Simulation summary

* Bi2Cs (Fd-3m): DFT-PBEsol volume 37 Å³/atom
* gallium arsenide: DFT-PBE volume 24 Å³/atom [expt.: volume = 22.59 Å³/atom (diffraction)]
* rubidium oxide (P21/c): r²SCAN+rVV10 volume 25 Å³/atom [expt.: Rb2O (Fm-3m): volume = 25.52 Å³/atom (diffraction)]
* In2BP3 (I-4m2): DFT-PBE volume 21 Å³/atom
* CdZnTe2 (P-4m2): Stillinger-Weber (force field) volume 31 Å³/atom
* AuLaAs2 (P4/nmm): DFT-r2SCAN volume 23 Å³/atom
* β-magnesium chloride (P-3m1): r²SCAN+rVV10 volume 22 Å³/atom [expt.: volume = 22.68 Å³/atom (diffraction)]
* Ba2ScPaO6 (I4/m): DFT-r2SCAN volume 16 Å³/atom
* RbBF4 (P42/nmc): DFT-r2SCAN volume 16 Å³/atom [expt.: RbBF4 (Pnma): volume = 15.61 Å³/atom (diffraction)]
* YLiCl2 (P63/mmc): r²SCAN+rVV10 volume 19 Å³/atom
* AlB2-type niobium diboride (P6/mmm): DFT-r2SCAN volume 9 Å³/atom
* Al4PtCeSi2 (P4/mmm): DFT-r2SCAN volume 18 Å³/atom
* chalcopyrite cadmium tin arsenide (I-42d): PET-OMAD-S (machine-learned potential) volume 28 Å³/atom
* ordered Sc0.5In0.5N (P3m1), -3% biaxial strain parallel to (0001): PET-MAD-S 1.6 (machine-learned potential) volume 15 Å³/atom
* zinc-blende AlP (F-43m): DFT-PBEsol volume 20 Å³/atom
* PdCuCs3S4 (Cmc21): DFT-r2SCAN volume 31 Å³/atom
* Mn2Y3N5 (Immm): DFT-r2SCAN volume 12 Å³/atom
* zinc-blende Sn0.5Ge0.5: DFT-r2SCAN volume 29 Å³/atom
* vanadium tetrafluoride (P21/c): r²SCAN+rVV10 volume 12 Å³/atom [expt.: volume = 12.83 Å³/atom (diffraction)]
* TaHf4N5 (R-3m): DFT-r2SCAN volume 11 Å³/atom
* ordered MoSe0.5S1.5 (P21/m): r²SCAN+rVV10 volume 19 Å³/atom
* ZrHf2ScN4 (P4/mmm): DFT-r2SCAN volume 12 Å³/atom
* TaSiB2 (R-3m): PET-MAD-S 1.6 (machine-learned potential) volume 11 Å³/atom
* VTaC2 (P-6m2): DFT-PBE volume 12 Å³/atom
* Al3N2As (I-4m2): DFT-PBEsol volume 14 Å³/atom
* Rh4La5P (Immm): DFT-r2SCAN volume 25 Å³/atom
* scandium monohydride (F-43m): r²SCAN+rVV10 volume 13 Å³/atom
* AuCuS (Cmcm): DFT-r2SCAN volume 19 Å³/atom
* NbLu2RbO6 (C2/m): DFT-HSE06 volume 14 Å³/atom
* B3N2P (I-4m2): DFT-PBEsol volume 8 Å³/atom
* otavite (cadmium carbonate), uniaxially strained by -0.75% along [0001]: optB88-vdW volume 12 Å³/atom [expt.: unstrained CdCO3 (R-3c): volume = 11.39 Å³/atom (diffraction)]
* PtMo2Ta (P42/mmc): PET-MAD-S 1.6 (machine-learned potential) volume 16 Å³/atom